DFT results

[PBEsol] tetragonal CoPdSe2 in No. 131: bulk modulus = 79 GPa
[r²SCAN+rVV10] ReO3-type CaHfF6: calculated least direct gap = 8.11 eV
[r²SCAN] monoclinic SrIn2Sn3 in No. 15: states at Fermi level with spin-orbit coupling = 0.47 per eV per atom
[r²SCAN] cubic HfFe4Sn in No. 216: states at the Fermi level = 1.14 per eV per atom
[r²SCAN+rVV10] rhombohedral Bi2Sb2Te3(10-17) slab in No. 166: work function = 4.2 eV
[r²SCAN] Mg4Sn5 in I4/mmm: energy of formation = 0.0 eV/atom
[r²SCAN] Zr5CP3 in P63/mcm: resistivity times mean free path along worst axis = 31.3 ×10⁻¹⁶ Ω m²
[r²SCAN] orthorhombic Mg2Pt3Cu2 in No. 65: states at Fermi level with spin-orbit coupling = 0.31 per eV per atom, cohesive energy with spin-orbit coupling = 4.28 eV/atom
[r²SCAN] orthorhombic CuFe2S3: rms displacement at 298 K (S, a) = 0.103 Å, rms displacement at 298 K (S, b) = 0.102 Å, rms displacement at 298 K (S, c) = 0.099 Å
[r²SCAN+rVV10 with HSE06 band edges] R3m InGaZnO4(11-20) on C2/c MgGeO3(110): valence offset (film less substrate) = 0.81 eV, conduction offset (film less substrate) = -0.79 eV
[r²SCAN+rVV10] ScPSe2S2 in P-1: energy above hull = 3 meV/atom, cohesive energy = 4.20 eV/atom, density = 3.56 g/cm³
[revTPSS] A15 Cr3Ga in No. 223: energy of formation = -0.1 eV/atom; vs experiment: formation enthalpy = -47.2 kJ/mol (powder, 298 K, direct synthesis calorimetry)